Calculated properties

We ran DFT-HSE06 on CdTiO3 [Pmc21] and found that its computed direct band gap is 3.97 eV and its computed E_g^SOC is 3.96 eV. When CdTiO3 (Pnma) is measured, the band gap is 2.8 eV (powder, diffuse reflectance).
We ran DFT-HSE06 on Ni(OH)2 [P-3m1] and found that its computed direct band gap is 4.87 eV. In the lab, it shows an optical gap of 3.7 eV (approximate, p-type, discharged electrode material, optical absorption).
When Ba₂CuAlF₉ [No. 4] is calculated with r2SCAN+U, the computed direct band gap is 2.58 eV.
We ran DFT-HSE06 on rocksalt neodymium nitride (remark: 4f levels left out) and found that its computed direct band gap is 0.69 eV.
When LiBSe₃ [No. 2] is calculated with DFT-HSE06, the computed direct band gap is 2.39 eV and the computed E_g^SOC is 2.30 eV.
We ran DFT-HSE06 on CsCdCo₂Br₈ [No. 148] and found that its computed direct band gap is 0.23 eV.
We ran DFT-HSE06 on UIBr3 [C2/m] and found that its computed direct band gap is 2.55 eV.
We ran DFT-HSE06 on dysprosium iodate [No. 14] (remark: 4f levels left out) and found that its computed direct band gap is 4.96 eV, its computed E_g^SOC is 4.86 eV and its computed min. direct gap (incl. SOC) is 4.92 eV.
When La₂MnO₅ [No. 14] is calculated with DFT-HSE06, the computed direct band gap is 2.80 eV.
When KNaGdScS₄ [No. 14] is calculated with DFT-HSE06, the computed direct band gap is 3.00 eV.
We ran DFT-HSE06 on Mg₃MnN₃ [No. 63] and found that its computed direct band gap is 1.67 eV.
When C₂₀H₃₄N₄O₄S₂ [No. 2] is calculated with r2SCAN+rVV10, the computed direct band gap is 3.36 eV.